DFT results

| crystal | space group | case | theory | result | measured |
|---|---|---|---|---|---|
| RbLi6NpO6 | R-3m | - | r²SCAN | energy above the hull (EAH) 0.0 meV/atom; E_coh 4.65 eV/atom; crystal density 4.94 g/cc; SOC-corrected formation energy -2.407 eV/atom | - |
| RaGd2PdO5 | P4/mbm | 155Gd Mössbauer spectroscopy | r²SCAN | Gd Mössbauer isomer shift with respect to a source in SmPd3 0.55 mm/s; Gd quadrupole interaction eQV_zz 4.93 mm/s; principal component of the electric field gradient at the gadolinium site 11.2 ×10²¹ V/m²; (Vxx − Vyy)/Vzz at the Gd site 0.07 | - |
| BaTiS3 | P21/m | - | r2SCAN+rVV10 | elastic shear modulus 17.4 GPa; modulus of elasticity in tension 45.7 GPa; Poisson's ratio ν 0.31; crystal density 3.86 g/cc; bulk modulus B 32.2 GPa; elastic anisotropy index Aᵁ 4.5 | BaTiS3 (P63/mmc): bulk modulus = 55.4 GPa (powder, synchrotron XRD in a diamond anvil cell) |
| YAsS | P4/nmm | - | r²SCAN | absorption cross section per unit volume of a small sphere in water from 400 to 700 nm 25 μm²/μm³; absorption cross section per unit volume of a small sphere in water from 700 to 1350 nm 3.8 μm²/μm³ | - |
| ordered W0.5Mo0.5NiP2 | P-6m2 | - | r²SCAN | Re εr at 633 nm wavelength 12; imaginary part of the relative permittivity at 633 nm 19 | - |
| FeSbO4 | Cmmm | - | r2SCAN+U | net spin moment 0.00 μB/atom | - |
| wurtzite BeO | P63mc | hydrogen–lithium defect pair (H_i–Li_Be) | r²SCAN | (0/+1) defect level above the top of the valence band -0.30 eV; (-2/0) defect level above the top of the valence band 5.48 eV | - |
| LiRuTeO6 | P42nm | - | r²SCAN | ΔEf -1.26 eV/atom | - |